First-principles data

When trigonal Mg2ZnAs2 in P3m1, trigonal is calculated with r²SCAN, the bulk modulus is 63 GPa.
When tetragonal Sr5InAl2 in I4/mcm, tetragonal is calculated with r²SCAN, the bulk modulus is 24 GPa.
When monoclinic Cr5C2 in C2/c, monoclinic is calculated with r²SCAN, the bulk modulus is 170 GPa.
When tetragonal GaCu2Ag in P4/mmm, tetragonal is calculated with GGA-PBEsol, the bulk modulus is 134 GPa.
When AlZr4Se8 in F-43m is calculated with r²SCAN, the bulk modulus is 61 GPa.
When orthorhombic Ba2Cu3Ga in Pmm2, orthorhombic is calculated with HSE06, the bulk modulus is 34 GPa.
We ran r2SCAN+U on Ba2CoGe2O7 in P-421m and found that its bulk modulus is 83 GPa.
We ran r2SCAN+rVV10 on orthorhombic Cu2ReBr6 in Pnn2, orthorhombic and found that its bulk modulus is 25 GPa.
We ran r²SCAN on loellingite FeAs2 and found that its bulk modulus is 150 GPa.
When orthorhombic ZnSiSb2 in Pna2_1, orthorhombic is calculated with PET-OMAD-S (machine-learned potential), the bulk modulus is 54 GPa.
We ran r²SCAN on tetragonal HfPd12Sn3 in P4/mmm, tetragonal and found that its bulk modulus is 172 GPa.
We ran r²SCAN on monoclinic La2GeS5 in P2_1/c, monoclinic and found that its bulk modulus is 60 GPa.
When cubic CaB6 in Pm-3m, cubic is calculated with PBE0, the bulk modulus is 156 GPa. Measurements on it find a bulk modulus of 170 GPa (powder, synchrotron XRD in a diamond anvil cell at room temperature).
When MgScAlO4 in R3m is calculated with r²SCAN, the bulk modulus is 180 GPa. Experiment gives MgScAlO4 (rhombohedral YbFe2O4-type layered, R-3m) a bulk modulus of 143 GPa (300 K, high-pressure synchrotron powder XRD).
We ran r²SCAN on rhombohedral MgSn3S4 in R-3m, rhombohedral (lattice fixed to that of MgPb3S4) and found that its bulk modulus is 49 GPa.
We ran r²SCAN on CaPdGe in Imm2 and found that its bulk modulus is 83 GPa.
We ran r²SCAN on triclinic Co2Sn13 in P-1, triclinic and found that its bulk modulus is 54 GPa.
We ran r²SCAN on tetragonal SmVO4 in I4_1/amd, tetragonal and found that its bulk modulus is 134 GPa. As measured, it has a bulk modulus of 129 GPa (powder, high-pressure X-ray diffraction in methanol-ethanol-water).